DFT results

Within r2SCAN, SrCaHf2O6 (Imm2) is found to have a Kurtz–Perry effective second-harmonic generation coefficient d_KP of 0.64 pm/V, a max. d_SHG (all polarizations parallel) of 1.31 pm/V and a nonlinear optical Miller delta δ_M of 0.022 pm/V.
Within r2SCAN, LaMg2Ge2 (P4/mmm) (remark: metallic, and in good metals electrons carry most of the heat) is found to have a bulk/shear modulus ratio of 1.35, a longitudinal sound velocity of 5.14 km s⁻¹, a transverse sound velocity of 3.14 km s⁻¹, an average sound speed v_avg of 3.47 km s⁻¹, a Debye characteristic temperature of 366 K and a minimum lattice thermal conductivity of 0.80 W/m·K.
Within r2SCAN+rVV10 shifted to the HSE06 gap, Cs2PaS6U2 (C2/m) is found to have a computed energy difference ΔE (absorption onset minus band gap) of 0.02 eV, a direct absorption onset at α = 10 μm⁻¹ of 0.99 eV, a coefficient of direct absorption for 589 nm light of 12 per μm and an ideal solar cell efficiency η (thickness L = 0.5 μm, direct absorption) of 26.9 %.
the InS(010)/orthorhombic BaTiO3(010) interface was studied in r2SCAN+rVV10, where its work of separation equals 1.02 J/m2, its shortest interatomic distance across the interface equals 2.13 Å and its interface dipole potential step ΔV equals 2.40 eV.
Within LDA, AuIn2Pd (P-3m1) (+3% biaxial strain parallel to (0001)) (remark: without LO-TO splitting) is found to have a maximum zone-center phonon frequency (no LO-TO splitting) of 218 cm⁻¹.
Within r2SCAN+U, F5GeMnNa (C2/c) is found to have a mean atomic spin moment of manganese including its induced spin density of 5 Bohr magnetons.
Sc3Zr (Imm2) was studied in r2SCAN, where its ω_p equals 2.48 eV, its Fermi velocity v_F (rms) equals 2.30 ×10⁵ m/s, its electrical resistivity times electron MFP equals 20.2 ×10⁻¹⁶ Ω m², its lowest plasma frequency ω_p equals 2.07 eV, its largest intraband plasma frequency equals 2.76 eV and its figure of merit ρλ along the optimal transport axis equals 17.9 ×10⁻¹⁶ Ω m².
OSc3Y (P21/c) was studied in r2SCAN, where its shear modulus equals 43 GPa and its Young's modulus equals 107 GPa.
MnO6WZn (P42nm) was studied in HSE06, where its computed bandgap equals 2.52 eV.
Within r2SCAN+rVV10, amorphous Si58Al24Sr11B7 oxide (remark: a learned potential made the glass) is found to have a specific heat capacity in the harmonic approximation at 500 K of 0.893 J g⁻¹ K⁻¹ and a specific heat capacity in the harmonic approximation at 600 K of 0.948 J g⁻¹ K⁻¹.
K3PaSc2Te6 (C2/m) was studied in r2SCAN+rVV10, where its partial DOS of Sc 3d states at E_F per eV and Sc atom equals 1.46, its partial DOS of Pa 6d states at E_F per eV and Pa atom equals 0.67, its partial DOS of Pa 5f states at E_F per eV and Pa atom equals 2.23, its partial DOS of Te 5s states at E_F per eV and Te atom equals 0.004 and its partial DOS of Te 5p states at E_F per eV and Te atom equals 0.048.
Within r2SCAN, AlMn4W (F-43m) (remark: doubtful) is found to have a cell volume per atom of 12.4 Å³ per atom.
Within r2SCAN+U, F6FeInRb (C2) is found to have an energy above the convex hull of 36 meV per atom and a density of 3.77 g/cc.
ordered Zn0.5Hg0.5Te (P3m1) (+1.5% biaxial strain parallel to (11-20)) was studied in Stillinger-Weber (force field) (remark: without LO-TO splitting), where its maximum zone-center phonon frequency (no LO-TO splitting) equals 265 cm⁻¹.
the (1 0 0) FeIr2Pt surface (I-4m2) (7.6 Å thin film) was studied in PBEsol, where its workfunction equals 5.32 eV.
Within r2SCAN, Mg2Pt2Zn3 (C2/m) is found to have an ε_2^inter(0.5 eV) of 83, an ε_2^inter(0.75 eV) of 53, an ε_2^inter(1 eV) of 37, an ε_2^inter(1.25 eV) of 23, an ε_2^inter(1.5 eV) of 15 and an ε_2^inter(2 eV) of 9.0.
Within r2SCAN+U, a neutral O vacancy in TaVO4 (P2/c) (site 4g at 0.22 0.12 0.58, O-rich) is found to have a change in net magnetisation of 2 Bohr magnetons.
Within r2SCAN+rVV10, C6H8O6U (P-1) is found to have a cell volume per atom of 10.2 Å³ per atom. In the lab, it shows a volume of 10.54 Å³/atom (293 K, diffraction).
Within r2SCAN+rVV10, R-3c AlF3(10-14) on P-4m2 InGaP2(100) [zincblende (110)] is found to have a work of separation of 0.668 J/m2, a shortest interatomic distance across the interface of 2.04 Å and an interface dipole potential step ΔV of 1.72 eV.
CuSe2 on GaN(000-1) was studied in r2SCAN with HSE06 band edges (remark: this method failed its lab check), where its Schottky barrier Φ_n equals 2.15 eV and its Schottky barrier Φ_p equals 1.01 eV.
Within r2SCAN+rVV10, C16H16N2O2 (P-1) is found to have an energy above the convex hull of 144 meV per atom, an energy of cohesion of 5.06 eV per atom and a density of 1.41 g/cc.
Within r2SCAN, RbNaO (P4/nmm) is found to have an energy above the convex hull of 0.0 meV per atom, an energy of cohesion of 2.77 eV per atom and a density of 3.88 g/cc.
Within r2SCAN, MoNb2O8 (P1) is found to have a Fröhlich polaron constant α of conduction electrons of 2.36, an E_b (electron polaron) of 210 meV and an effective longitudinal optical phonon frequency of 86 meV.
CaIn2Pd4Y (P-6m2) was studied in PBEsol, where its cell volume per atom equals 19.9 Å³ per atom.